DFT results

| crystal | space group | case | experiment | functional | remark | result |
|---|---|---|---|---|---|---|
| Ti5VRhNi | Pmm2 | - | - | PBEsol | - | mean atomic volume 14.5 Å³/atom |
| La4RhIrAu2 | P2/m | - | - | r²SCAN | - | shear modulus 24.4 GPa; tensile modulus 64.8 GPa; Poisson's ratio 0.33; calculated density 9.28 g/cm³; bulk modulus 63.9 GPa; universal elastic anisotropy index 0.87 |
| ordered La3BiTe1.5S0.5 | C2/m | - | - | r2SCAN+rVV10 | - | first-neighbor distance r(La–S) 2.92 Å; first-neighbor distance r(La–Te) 3.20 Å; first-neighbor distance r(La–Bi) 3.22 Å |
| LaAs2 | P21/c | electrons | - | r2SCAN+SOC | The undoped crystal's own electrons and holes change the coefficient by 10 μV/K or more up to 10¹⁸ per cm³ at 300 K, up to 10¹⁹ at 600 K and up to 10²⁰ at 900 K, and the second set's often at heavier doping and lower temperature too. Those values hang on the gap, and on giving electrons and holes the same relaxation time. r2SCAN usually makes a gap too narrow. HSE06 gives these bands a gap of 0.37 eV | maximum PF/τ at 300 K 7.2 ×10¹⁰ W/(m K² s); maximum PF/τ at 600 K 18 ×10¹⁰ W/(m K² s); maximum PF/τ at 900 K 30 ×10¹⁰ W/(m K² s) |
| Na4Y3BiO8 | R-3m | - | - | r2SCAN shifted to the HSE06 gap | - | photon energy at which the direct absorption coefficient reaches 1 μm⁻¹ 4.57 eV; theoretical absorption onset relative to the band gap 0.32 eV; photon energy at which the direct absorption coefficient reaches 10 μm⁻¹ 4.61 eV; direct optical absorption coefficient α at λ = 589 nm 0.00 per μm; maximum theoretical PV efficiency for a 0.5-micrometer-thick absorber (direct absorption only) 0.0 % |
| Ti7SiN8 | Fm-3m | neutral V_N defect, site 24e at 0.27 0 0, N-rich | - | r²SCAN | - | unrelaxed formation energy E_f 3.15 eV; total moment difference (final − initial) 0.0 Bohr magnetons |
| NaTaS2 | P-6m2 | - | - | r²SCAN | - | theoretical minimum direct band gap 1.71 eV |
| La2Au3Sb | Pmm2 | - | - | r²SCAN | - | imaginary dielectric function ε_2 (interband only) at 3 eV 11; imaginary dielectric function ε_2 (interband only) at 5 eV 7.6 |
| SrCu2SiS4 | I-42m | +1.2% biaxial strain in the (001) plane | unstrained SrCu2SiS4 (P31): smallest direct gap 3.4 eV (powder, diffuse reflectance) | HISS | - | theoretical lowest direct band-gap energy E_dir 2.937 eV; E_strain 1.319 meV per atom; avg. in-plane stress (+ = tension) 0.918 GPa |
| ZnCrSnS4 | Imma | - | - | r²SCAN | - | theoretical band gap including spin-orbit coupling 0.00 eV |
| Ta4Nb2C3 | P31m | - | - | SevenNet-l3i5 (machine-learned potential) | - | lowest optical-branch frequency at the BZ center (negative for an imaginary mode) 127.6 cm^-1 |
| scheelite-type LuVO4 | - | - | - | r²SCAN | - | formation energy -3.23 eV per atom |
| α-Ca(BH4)2 | Fddd | - | - | r²SCAN | - | first-neighbor distance r(B–H) 1.21 Å; first-neighbor distance r(Ca–H) 2.31 Å |
| PtSn3S8 | R-3m | - | - | r2SCAN+rVV10 | - | incompressibility 37 GPa |
| ordered BaGe0.5Si0.5 | P21/m | - | - | r²SCAN | - | imaginary dielectric function ε_2 (interband only) at 0.5 eV 14; imaginary dielectric function ε_2 (interband only) at 0.75 eV 14; imaginary dielectric function ε_2 (interband only) at 1 eV 15; imaginary dielectric function ε_2 (interband only) at 1.25 eV 8.5; imaginary dielectric function ε_2 (interband only) at 1.5 eV 7.7; imaginary dielectric function ε_2 (interband only) at 2 eV 11 |
| Rb2HPO4·2H2O | P21/c | - | - | r²SCAN | - | electron polaron coupling constant α 4.49; conduction-band polaron binding energy 186 meV; polaron mass for electrons 1.5 m_0; average LO phonon energy 39 meV |
| Y3ONSe2 | C2/m | - | - | r²SCAN | - | mean atomic volume 20.8 Å³/atom |
| Sr3SnAs4 | Pnma | S on As's site, site 4c at 0.18 0.25 0.79, in the growth that favours it most | - | r2SCAN+rVV10 with HSE06 band edges | further charges may be stable | defect formation energy at mid-gap 0.87 eV |
| CuSe2 (010) [Pnnm] on MnIr (110) [P4/mmm] | - | - | - | r2SCAN+rVV10 | - | ideal work of separation 3.00 J m-2; shortest interfacial contact distance 2.44 Å; ΔΦ (film relative to the substrate) 0.36 eV |
| TlTiVF6 | C2/c | - | - | r2SCAN+U | - | mean atomic volume 17.3 Å³/atom |
| HfSiO4 | I41/amd | Si_Hf–Ti_Hf complex | - | PBE0 | Si_Hf–Ti_Hf(-4) may not be converged | ε(-3/-4) − E_v 7.01 eV |
| TmMnGe | Pnma | - | - | r²SCAN | - | largest local spin moment inside an atomic sphere, neglecting 4f moments 3.80 Bohr magnetons; energy by which the best altermagnetic configuration is favored over the best non-altermagnetic one -11 meV per magnetic atom |
| amorphous Y2O3 | - | Au on Y's site, mean over sites | - | HSE06 | this method missed its lab check; a learned potential made the glass | vertical charge transition level above the VBM, charge 0 to -1 4.44 eV; vertical CTL (0 → -1) depth from the CBM 0.75 eV; vertical charge transition level above the VBM, charge -1 to 0 0.75 eV; vertical CTL (-1 → 0) depth from the CBM 4.45 eV; vertical charge transition level above the VBM, charge -1 to -2 3.81 eV; vertical CTL (-1 → -2) depth from the CBM 1.39 eV |
| Rb2Gd4Cu4S9 | C2/m | - | - | r²SCAN | - | first-neighbor distance r(Cu–S) 2.33 Å; first-neighbor distance r(Gd–S) 2.70 Å; first-neighbor distance r(Rb–S) 3.23 Å |